Calculated properties

compound & symmetry & system & theory & remark & result & observed \\
\hline
Cd3Bi2Br2 & P-1 & - & r2SCAN+rVV10 & - & average Bader volume per Cd atom 23.2 Å³; average Bader volume per Bi atom 38.4 Å³; average Bader volume per Br atom 36.9 Å³ & - \\
film of LiC(011) on In4Sn3O12(001), fit 2 & - & - & r2SCAN+rVV10 & - & W_sep 1.41 J m-2; shortest interfacial contact distance 1.82 Å; interfacial dipole shift -1.45 eV & - \\
MgGeTeO6 & P-31c & germanium-on-tellurium antisite defect & r2SCAN with HSE06 band edges & further charges may be stable & trap level Et − Ev (-/2-) 2.75 eV; trap depth Ec − Et (-/2-) 1.98 eV & - \\
CaMgPd2In4 & Amm2 & - & r²SCAN & - & closest Pd–In contact distance 2.75 Å; closest Mg–Pd contact distance 2.82 Å; closest Ca–Pd contact distance 2.86 Å & - \\
CuAu-ordered Ga0.5Al0.5As & - & - & HSEsol & - & electronic part of the relative permittivity (εel) 9.44; minimum optical phonon frequency at q = 0 92 cm-1; ω_max(Γ) with LO–TO splitting 402 cm-1 & - \\
Li2PdSe2 & Cmc21 & - & r²SCAN & - & hole effective mass along the c axis 0.70 m0; a-axis hole effective mass 1.6 m0; hole effective mass along b 1.8 m0 & - \\
Zr4InN & P2/m & - & r²SCAN & - & unscreened free-electron (Drude) plasma energy 2.25 eV; lowest principal unscreened plasma frequency 1.80 eV; −ε1/ε2 at 633 nm 0.03; total solar absorptance of an opaque surface 44 %; daylight transmission at 10 nm thickness 26 %; ⟨ε2^inter⟩ (800–2500 nm) 39 & - \\
La2FePdN & P4/mmm & - & r²SCAN & - & net magnetization 0.00 μ_B/atom & - \\
CrPt2In & P4/mmm & biaxially strained by -1.2% in the (001) plane & r²SCAN & - & lattice strain Δd/d0 of the (001) planes 1.393 % & - \\
GaAs0.125Sb0.875/Al0.25Ga0.75As0.3125Sb0.6875 heterojunction, coherently strained to (001)-oriented InAs0.1875P0.8125 & - & - & HSE06 + spin-orbit coupling & - & hole barrier from the first layer into the second layer 0.278 eV; theoretical bandgap of the first layer 0.632 eV & - \\
PdIrVS4 & Imma & - & r²SCAN & - & net magnetization 0.24 μ_B/atom & - \\
Ba2TeSe3 & Immm & - & r2SCAN + spin-orbit coupling & The undoped crystal's own electrons and holes change the coefficient by 10 μV/K or more up to 10²¹ per cm³ at 300 K, up to 10²¹ at 600 K and up to 10²¹ at 900 K, and the second set's often at heavier doping and lower temperature too. Those values, of which some even have their sign reversed, hang on the overlap, and on giving electrons and holes the same relaxation time. r2SCAN can close a real gap. HSE06 gives these bands no gap & intrinsic Seebeck coefficient along the c axis at 600 K 30 μV K⁻¹; intrinsic Seebeck coefficient along the c axis at 900 K 47 μV K⁻¹ & - \\
wurtzite-stannite Cu2MnGeS4 & - & - & r²SCAN & - & average manganese spin moment with its induced spin polarisation included 5 μ_B & - \\
YO2 & C2/m & - & MACE-MPA-0 (machine-learned potential) & - & cell volume per atom 13.3 Å^3/atom & YO2 (P21/c): volume = 17.16 Å³/atom (diffraction) \\
C6H7BrN2O3Pb & P21/c & - & r2SCAN+rVV10 & - & number of electrons in occupied 4p states per Br atom 5.5; occupied Br 4p band center relative to the valence band maximum -1.37 eV & - \\
Rh2SbAs & Pmc21 & - & r²SCAN & - & reflectance at a wavelength of 450 nm 47 %; reflectance at a wavelength of 550 nm 52 %; reflectance at a wavelength of 633 nm 51 %; reflectance at a wavelength of 650 nm 51 % & - \\
GeAsS & Pnna & sulfur vacancy & r2SCAN+rVV10 with HSE06 band edges & further charges may be stable & trap level Et − Ev (2+/0) 0.15 eV; trap depth Ec − Et (2+/0) 2.44 eV; trap level Et − Ev (0/-) 1.81 eV; trap depth Ec − Et (0/-) 0.78 eV; trap level Et − Ev (-/2-) 2.27 eV; trap depth Ec − Et (-/2-) 0.32 eV & - \\
CsLiHgTe2 & I-4m2 & - & AM05 & - & K0 21 GPa & - \\
Ba3Au3In8 & Immm & - & r²SCAN & - & formation enthalpy -0.55 eV per atom & - \\
AgPdTe3 & P-1 & - & r2SCAN+rVV10 & - & cell volume per atom 25.9 Å^3/atom & - \\
BaIr4Ge6 & Fmm2 & - & r²SCAN & - & perceptual lightness L* 75; a* coordinate in CIELAB color space 0.00; b* value 0.00; CIELAB chroma C* 0.00 & - \\
CoRh5Ir4 & P4/mmm & - & r²SCAN & - & electric field gradient Vzz at Co 3.41 ×10²¹ V/m²; ηQ(Co) 0.00; Co quadrupolar coupling constant CQ (absolute value) 34.6 MHz; frequency of the uppermost Co NQR line 7.42 MHz & - \\
HfVMn4 & R3m & - & r²SCAN & - & perceptual lightness L* 80; a* coordinate in CIELAB color space 0.00; b* value 2; CIELAB chroma C* 2 & - \\
La12Sn3Al & P4/mmm & - & PET-OMat-S (machine-learned potential) & - & elastic stiffness c44 27.54 GPa; Poisson's ratio (Voigt–Reuss–Hill average) 0.286; polycrystalline longitudinal sound velocity 3.183 km s⁻¹; polycrystalline transverse sound velocity 1.742 km s⁻¹; Debye temperature ΘD from the average sound velocity 182.6 K & - \\
C12H8Br2N4Ni & Pnnm & - & r2SCAN+rVV10 & - & crystallographic density Dx 2.03 g cm⁻³ & - \\
Ti5Al2Sn & I4/mmm & - & r²SCAN & - & cell volume per atom 17.0 Å^3/atom & - \\
Ca2ZnBi2 & Ibam & - & r2SCAN+rVV10 & - & reflectance at a wavelength of 450 nm 47 %; reflectance at a wavelength of 550 nm 45 %; reflectance at a wavelength of 633 nm 45 %; reflectance at a wavelength of 650 nm 45 % & - \\
PbS(100)/LiI(100) heterostructure & - & - & r2SCAN+rVV10 with HSE06 band edges & - & hole barrier from the film into the substrate 0.948 eV; electron barrier from the substrate into the film -3.57 eV & - \\
Rb2HoBiSe4 & P2/m & - & r2SCAN+rVV10 & - & splitting of the top two valence bands 0.28 eV & - \\
GdIrBN & P4/nmm & - & r²SCAN & - & cell volume per atom 13.2 Å^3/atom & - \\
Ti2VCo & Fm-3m & - & r²SCAN & - & Ti-3d N(EF) per eV per Ti atom 0.90; V-3d N(EF) per eV per V atom 0.57; Co-3d N(EF) per eV per Co atom 0.39 & - \\
Tl2TiBr2Cl4 & C2/m & - & r2SCAN+rVV10 & - & splitting of the top two valence bands 0.01 eV & - \\